With r²SCAN+rVV10, we obtain for C8H12NNaO10 in P-1 a volume of 9.3 Å³ per atom.

Calculations on the Nb-Mo compound Nb3Mo7 in C2/m with r2SCAN meta-GGA yield a volume of 16.2 Å³ per atom.

With r2SCAN meta-GGA, we obtain for HfZr2Sb3 in Cmcm a volume of 23.5 Å³ per atom.

With r2SCAN meta-GGA, we obtain for platinum antimonide (Pt3Sb2) in Ibam a volume of 19.3 Å³ per atom.

With r²SCAN+D3(BJ)-ATM+SOC, we obtain for C10H14O4Pt in P-1 (at 4 GPa) a volume of 7.7 Å³ per atom. Experiment gives C10H14O4Pt (P-1) at ambient pressure a volume of 9.54 Å³/atom (200 K, diffraction).

With r2SCAN meta-GGA, we obtain for IO6RbSr2 in P2_1/c a volume of 16.2 Å³ per atom.

Calculations on the Ca-Ru-Al compound CaRuAl11 in C2/m with r2SCAN meta-GGA yield a volume of 16.8 Å³ per atom.

Calculations on FrLaTe4 in P4/nbm with r²SCAN+rVV10 yield a volume of 40.0 Å³ per atom.

Calculations on F7KSb2 in P2_1/c with r²SCAN+rVV10 yield a volume of 15.9 Å³ per atom. Experiment gives F7KSb2 (P21/c) a volume of 16.87 Å³/atom (diffraction).

With GGA-PBEsol, we obtain for cubic perovskite F3KNi a volume of 12.6 Å³ per atom.

Calculations on CrB-type BNb with r²SCAN+SOC yield a volume of 11.4 Å³ per atom. Measurements on BNb (Cmcm) find a volume of 11.39 Å³/atom (diffraction).

Calculations on zinc-blende AsCa with r2SCAN meta-GGA yield a volume of 37.8 Å³ per atom. In experiments on AsCa (P-62m), the volume is 26.39 Å³/atom (diffraction).

With r²SCAN+U, we obtain for a substitutionally disordered alloy of CaSc1.75V0.25O4 in P2_1/c a volume of 11.6 Å³ per atom.

Calculations on CuKNa4O2S in P4/mmm with r2SCAN meta-GGA yield a volume of 19.9 Å³ per atom.

With r2SCAN meta-GGA, we obtain for rubidium molybdenum selenide (RbMo3Se3) in P6_3/m a volume of 24.7 Å³ per atom.

With HSE06+D3, we obtain for ordered Sc2Se1.5Te1.5 in R-3m (-0.75% (0001) biaxial strain) a volume of 27.0 Å³ per atom.

With MACE-MPA-0 (machine-learned potential), we obtain for nickel oxide (NiO) in I4/mmm (remark: not the ground state) a volume of 9.6 Å³ per atom. As measured, NiO (Fm-3m) has a volume of 9.11 Å³/atom (diffraction).

Calculations on IMgO6Tl in P312 with DFT-LDA yield a volume of 11.8 Å³ per atom.

With PBEsol+U, we obtain for SrIrO6I in P312 a volume of 14.3 Å³ per atom.

With PBEsol+D3(BJ), we obtain for Al2Ga2Sb2SnTe in C2 a volume of 28.4 Å³ per atom.

With PET-OMAD-S (machine-learned potential), we obtain for scandium indium aluminum nitride (ScInAl2N4) in P2/m a volume of 10.0 Å³ per atom.

Calculations on the Ti-Pd-Zn-Sn compound TiPd4Zn2Sn in P4/mmm with r2SCAN meta-GGA yield a volume of 15.3 Å³ per atom.

Calculations on Ag6AsO8Sb in P23 with HSE06 hybrid DFT yield a volume of 15.4 Å³ per atom.

Calculations on the Mo-Cr-Fe compound Mo2Cr3Fe in R-3m with DFT-LDA yield a volume of 12.1 Å³ per atom.

Calculations on Ni4PSi7 in P-43m with r2SCAN meta-GGA yield a volume of 13.1 Å³ per atom.

With r²SCAN+rVV10, we obtain for ClF8Rh in P-1 a volume of 13.4 Å³ per atom.

With GGA-PBEsol, we obtain for Cu3SbSe4 in I-42m a volume of 22.1 Å³ per atom. In experiments on it, the volume is 22.59 Å³/atom (diffraction).

With GGA-PBEsol, we obtain for iron selenide (Fe2Se3) in R-3 (moments aligned ferromagnetically) a volume of 16.1 Å³ per atom.

Calculations on aluminum phosphide (AlP) in P4_2/mnm with DFT-LDA yield a volume of 21.0 Å³ per atom.

Calculations on Mo9NiSi6 in I-42m with r2SCAN meta-GGA yield a volume of 13.9 Å³ per atom.

With PET-OMat-S (machine-learned potential), we obtain for TiV2C2 in C2/m a volume of 11.1 Å³ per atom.

Calculations on MgZnGeO4 in Imma with rigid-ion Morse (force field) yield a volume of 10.4 Å³ per atom.